{"formula": "LiMn2BO4", "sg": "I-42m", "xc": "r²SCAN", "density [g/cm³]": 4.00, "energy above competing phases [meV/atom]": 61, "cohesive energy [eV/atom]": 5.38}
{"formula": "ScW2O6", "sg": "P42/mnm", "xc": "r²SCAN", "density [g/cm³]": 8.30, "energy above competing phases [meV/atom]": 100, "cohesive energy [eV/atom]": 6.67, "states at Fermi level [per eV per atom]": 0.34}
{"formula": "MnNiSb2", "sg": "P-3m1", "xc": "r²SCAN+rVV10", "density [g/cm³]": 7.81, "energy above competing phases [meV/atom]": 64, "cohesive energy [eV/atom]": 3.71, "states at Fermi level [per eV per atom]": 0.57}
{"formula": "KY2MnO5", "sg": "Immm", "xc": "r²SCAN+U", "density [g/cm³]": 4.82}
{"formula": "PbTiO3", "sg": "R-3c", "xc": "r²SCAN+rVV10", "density [g/cm³]": 8.33, "energy above competing phases [meV/atom]": 19, "cohesive energy [eV/atom]": 5.90, "expt.": "PbTiO3 (perovskite, P4mm): density 8.014 g/cm³ (from unit-cell volume)"}
{"formula": "Li4GaCr3O8", "sg": "P2/m", "xc": "r²SCAN+U", "density [g/cm³]": 4.52, "energy above competing phases [meV/atom]": 12}
{"formula": "rock-salt SnSe", "sg": "Fm-3m", "xc": "r²SCAN+rVV10", "density [g/cm³]": 6.13, "energy above competing phases [meV/atom]": 40, "cohesive energy [eV/atom]": 3.52, "states at Fermi level [per eV per atom]": 0.01, "expt.": "SnSe (Pnma): cohesive energy 619 kJ/mol (heats of formation); SnSe (orthorhombic distorted rock salt, Pnma): density 6.18 g/cm³ (300 K)"}
{"formula": "LaMg2Ni", "sg": "Cmcm", "xc": "r²SCAN", "density [g/cm³]": 4.58, "energy above competing phases [meV/atom]": -14, "cohesive energy [eV/atom]": 3.21, "states at Fermi level [per eV per atom]": 0.61}
{"formula": "CsTaS3", "sg": "Cmc21", "xc": "r²SCAN", "density [g/cm³]": 4.40, "cohesive energy [eV/atom]": 4.87}
{"formula": "YRh2Si2", "sg": "I4/mmm", "xc": "PBEsol", "density [g/cm³]": 7.296, "mean distance to the nearest neighbour [Å]": 2.517, "lattice constant a [Å]": 4.013, "lattice constant c [Å]": 9.917, "mean distance from the Rh site to its 4 nearest neighbours [Å]": 2.375, "expt.": "a = 4.018, c = 9.897 Å (powder, X-ray diffraction)"}
{"formula": "Li2B4O7", "sg": "I41cd", "xc": "r²SCAN", "density [g/cm³]": 2.41, "energy above competing phases [meV/atom]": 1, "cohesive energy [eV/atom]": 6.27, "expt.": "density 2.439 g/cm³ (tetragonal (4mm), single crystal)"}
{"formula": "Ti3Ru2Rh2Sn4", "sg": "R-3m", "xc": "r²SCAN", "density [g/cm³]": 8.21, "cohesive energy [eV/atom]": 5.11, "states at Fermi level [per eV per atom]": 0.70}
{"formula": "TlHS", "sg": "Pmc21", "xc": "vdW-DF-cx", "density [g/cm³]": 6.56}
{"formula": "SrCa2Bi2", "sg": "P-3m1", "xc": "PBEsol", "density [g/cm³]": 5.28}
{"formula": "KSbSe2", "sg": "C2/c", "xc": "r²SCAN", "density [g/cm³]": 3.95, "energy above competing phases [meV/atom]": -22, "cohesive energy [eV/atom]": 2.94}
{"formula": "Li10Ge5IrO18", "sg": "P1", "xc": "r²SCAN", "density [g/cm³]": 4.94, "energy above competing phases [meV/atom]": 41, "cohesive energy [eV/atom]": 4.67}
{"formula": "D023 TiAl3", "sg": "I4/mmm", "xc": "PBE", "density [g/cm³]": 3.38, "energy above competing phases [meV/atom]": -76, "cohesive energy [eV/atom]": 4.30, "states at Fermi level [per eV per atom]": 0.35, "expt.": "TiAl3 (D0_22, I4/mmm): density 3.369 g/cm³"}
{"formula": "Sr2Sb2C6Se5", "sg": "R-3m", "xc": "r²SCAN+rVV10", "density [g/cm³]": 4.55, "cohesive energy [eV/atom]": 5.30, "states at Fermi level [per eV per atom]": 0.019}
{"formula": "MnCoP", "sg": "F-43m", "xc": "PBE", "density [g/cm³]": 6.27, "energy above competing phases [meV/atom]": 297, "cohesive energy [eV/atom]": 4.47, "states at Fermi level [per eV per atom]": 0.54}
{"formula": "Li4CrN3", "sg": "Cmce", "xc": "r²SCAN", "density [g/cm³]": 2.70, "energy above competing phases [meV/atom]": 15, "cohesive energy [eV/atom]": 3.80}
{"formula": "BiSb", "sg": "P4/mmm", "xc": "vdW-DF-cx", "density [g/cm³]": 8.73, "states at Fermi level [per eV per atom]": 0.531, "expt.": "BiSb (R-3m): density 8.392 g/cm³ (284.15 K, specific gravity of Bi-Sb alloy)"}
{"formula": "P", "sg": "Pm-3m", "xc": "PBE", "density [g/cm³]": 3.51, "energy above competing phases [meV/atom]": 129, "cohesive energy [eV/atom]": 3.38, "states at Fermi level [per eV per atom]": 0.32, "expt.": "P (phase not stated): cohesive energy 315 kJ/mol (atomisation enthalpy); P (white, I-43m): density 1.823 g/cm³ (given as relative density)"}
{"formula": "CsCrO2", "sg": "Pna21", "xc": "r²SCAN+U", "density [g/cm³]": 4.84, "energy above competing phases [meV/atom]": 167}
{"formula": "K3YV2O8", "sg": "P-3m1", "xc": "PBE", "density [g/cm³]": 3.04, "energy above competing phases [meV/atom]": -28, "cohesive energy [eV/atom]": 5.63}
{"formula": "La2Sb", "sg": "I4/mmm", "xc": "r²SCAN", "density [g/cm³]": 6.69, "energy above competing phases [meV/atom]": -34, "cohesive energy [eV/atom]": 4.55, "states at Fermi level [per eV per atom]": 0.92, "expt.": "density 6.87 g/cm³ (298 K, X-ray density)"}
{"formula": "OsO2F", "sg": "Imma", "xc": "r²SCAN+rVV10", "density [g/cm³]": 7.86, "energy above competing phases [meV/atom]": 119, "cohesive energy [eV/atom]": 5.07, "states at Fermi level [per eV per atom]": 0.42}
{"formula": "LaPdAl4", "sg": "Pmma", "xc": "r²SCAN", "density [g/cm³]": 5.03, "cohesive energy [eV/atom]": 4.30, "states at Fermi level [per eV per atom]": 0.45}
{"formula": "ScBe2C2", "sg": "I4/mmm", "xc": "r²SCAN", "density [g/cm³]": 3.42, "cohesive energy [eV/atom]": 5.56, "states at Fermi level [per eV per atom]": 0.278}
{"formula": "YCu5Sn", "sg": "Pnma", "xc": "r²SCAN", "density [g/cm³]": 8.20, "energy above competing phases [meV/atom]": 23, "cohesive energy [eV/atom]": 4.10, "states at Fermi level [per eV per atom]": 0.20}
{"formula": "LaZrSn", "sg": "I4/mmm", "xc": "r²SCAN", "density [g/cm³]": 6.57, "energy above competing phases [meV/atom]": 12, "cohesive energy [eV/atom]": 4.97, "states at Fermi level [per eV per atom]": 0.46}
{"formula": "Mo2BP", "sg": "P63/mmc", "xc": "r²SCAN", "density [g/cm³]": 7.55, "energy above competing phases [meV/atom]": 186, "cohesive energy [eV/atom]": 5.64, "states at Fermi level [per eV per atom]": 0.55}
{"formula": "K2Mn3CuP3", "sg": "Ama2", "xc": "r²SCAN", "density [g/cm³]": 3.71, "energy above competing phases [meV/atom]": 52, "cohesive energy [eV/atom]": 3.38}